delafossite-type copper tantalum nitride; r2SCAN, of the electrons alone, at long wavelengths; refractive index: 3.655; n_max − n_min: 0.405
KCdScTe3 [Cmcm]; r2SCAN, of the electrons alone, at long wavelengths; refractive index: 2.679; n_max − n_min: 0.618
NaBiTi2O6 (sodium bismuth titanate) [Pmc21, orthorhombic]; r2SCAN, of the electrons alone, at long wavelengths; refractive index: 2.458; n_max − n_min: 0.123 [lab value: Na0.5Bi0.5TiO3 (alloy, R3c): refractive index 2.346 (film, at 2066 nm, ellipsometry)]
Rb5Na7Lu4F24 [P21, monoclinic]; r2SCAN, of the electrons alone, at long wavelengths; refractive index: 1.424; n_max − n_min: 0.005
Na2BeCl4 [Pna21]; r2SCAN, of the electrons alone, at long wavelengths; refractive index: 1.545; n_max − n_min: 0.011
Ca2HoTaO6 [P21/c, monoclinic]; r2SCAN, of the electrons alone, at long wavelengths; refractive index: 2.019; n_max − n_min: 0.025